Simulation summary

PBEsol run on Ta₂Nb₃CN₄ (P3m1), using the Ta₂W₃CN₄ cell parameters finished: basal-plane resistivity due to electron-phonon scattering at 300 K = 13.79 μΩ cm, c-axis resistivity due to electron-phonon scattering at 300 K = 77.01 μΩ cm, dimensionless electron–phonon coupling λel-ph = 0.190, electron mean free path at 300 K = 11.10 nm
PBEsol run on Ca₂AgAl₇ (P4̄m2), using the La₂AgAl₇ cell parameters finished: basal-plane resistivity due to electron-phonon scattering at 300 K = 12.95 μΩ cm, c-axis resistivity due to electron-phonon scattering at 300 K = 62.20 μΩ cm, dimensionless electron–phonon coupling λel-ph = 0.263, electron mean free path at 300 K = 12.26 nm
r2SCAN run on delafossite PtCoO₂ finished: basal-plane resistivity due to electron-phonon scattering at 300 K = 2.359 μΩ cm, c-axis resistivity due to electron-phonon scattering at 300 K = 5067 μΩ cm, dimensionless electron–phonon coupling λel-ph = 0.067, electron mean free path at 300 K = 64.61 nm [expt.: resistivity 2.1 μΩ cm (delafossite, single crystal, in the basal plane, 295 K, four-probe a.c. transport)]
r2SCAN run on Ba₂Mg₃Al (R3̄m) finished: basal-plane resistivity due to electron-phonon scattering at 300 K = 71.32 μΩ cm, c-axis resistivity due to electron-phonon scattering at 300 K = 54.47 μΩ cm, dimensionless electron–phonon coupling λel-ph = 0.617, electron mean free path at 300 K = 3.430 nm
PBEsol run on TaZn₃ (P6̄m2), using the TaAu₃ cell parameters finished: basal-plane resistivity due to electron-phonon scattering at 300 K = 30.00 μΩ cm, c-axis resistivity due to electron-phonon scattering at 300 K = 77.37 μΩ cm, dimensionless electron–phonon coupling λel-ph = 1.132, electron mean free path at 300 K = 3.841 nm
r2SCAN run on TiMoInC (P6̄m2) finished: basal-plane resistivity due to electron-phonon scattering at 300 K = 34.41 μΩ cm, c-axis resistivity due to electron-phonon scattering at 300 K = 72.43 μΩ cm, dimensionless electron–phonon coupling λel-ph = 0.342, electron mean free path at 300 K = 4.878 nm
PBEsol run on Hf₃Mo₂Pd (P4/mmm), using the Nb₃Mo₂Pd cell parameters finished: basal-plane resistivity due to electron-phonon scattering at 300 K = 17.85 μΩ cm, c-axis resistivity due to electron-phonon scattering at 300 K = 26.55 μΩ cm, dimensionless electron–phonon coupling λel-ph = 0.518, electron mean free path at 300 K = 5.104 nm
PBEsol run on SrPd₂P₄ (I4/mmm) (remark: doubtful) finished: basal-plane resistivity due to electron-phonon scattering at 300 K = 44.28 μΩ cm, c-axis resistivity due to electron-phonon scattering at 300 K = 140.1 μΩ cm, dimensionless electron–phonon coupling λel-ph = 0.316, electron mean free path at 300 K = 12.01 nm
PBEsol run on LaCuSi (P6̄m2) finished: basal-plane resistivity due to electron-phonon scattering at 300 K = 39.94 μΩ cm, c-axis resistivity due to electron-phonon scattering at 300 K = 112.3 μΩ cm, dimensionless electron–phonon coupling λel-ph = 0.408, electron mean free path at 300 K = 5.571 nm
r2SCAN run on Mo₅IrAl₂ (P4̄m2) finished: basal-plane resistivity due to electron-phonon scattering at 300 K = 28.31 μΩ cm, c-axis resistivity due to electron-phonon scattering at 300 K = 25.92 μΩ cm, dimensionless electron–phonon coupling λel-ph = 0.547, electron mean free path at 300 K = 4.335 nm
r2SCAN run on ScHfAl (P4/nmm), using the ScHfSn cell parameters finished: basal-plane resistivity due to electron-phonon scattering at 300 K = 62.84 μΩ cm, c-axis resistivity due to electron-phonon scattering at 300 K = 145.6 μΩ cm, dimensionless electron–phonon coupling λel-ph = 0.525, electron mean free path at 300 K = 2.908 nm
r2SCAN run on Sc₂PdRh (P4/mmm) finished: basal-plane resistivity due to electron-phonon scattering at 300 K = 10.60 μΩ cm, c-axis resistivity due to electron-phonon scattering at 300 K = 6.166 μΩ cm, dimensionless electron–phonon coupling λel-ph = 0.199, electron mean free path at 300 K = 13.70 nm